compound, source, unit cell volume [Å³]
"Na2WO4 (spinel, Fd-3m, Z = 8)", measured, 755.6
"YRh4B4 (CeCo4B4 type, P42/nmc, 18 atoms per cell)", measured, 208.6
"Sr (cubic, Fm-3m, 4 atoms per cell)", measured, 225.5
"PrZn (B2 (CsCl type), Pm-3m, 2 atoms per cell)", measured, 49.43
"Nb6Ni8Be15 (G phase, Mg6Cu16Si7 type, Fm-3m, Z = 4)", measured, 1235
"YAl3(BO3)4 (huntite-type trigonal, R32, hexagonal axes, Z = 3, 300 K, hexagonal setting, powder X-ray diffraction)", measured, 539.8
"AlCl3(H2O)6 (hexagonal, R-3c, hexagonal axes, Z = 6)", measured, 1441
"Ti3Sn (DO19, P63/mmc, 8 atoms per cell)", measured, 145.3
"PbS (Fm-3m, 8 atoms per cell, 250 K, diffraction)", measured, 208.5
"NaH5C2S2O3 (Pbca, Z = 8, 173 K, diffraction)", measured, 1236
"LiSrNiF6 (P-31c, 18 atoms per cell, Guinier-de Wolff X-ray powder diffraction)", measured, 235.1
"LaCu6 (Pnma, 28 atoms per cell, diffraction)", measured, 433.2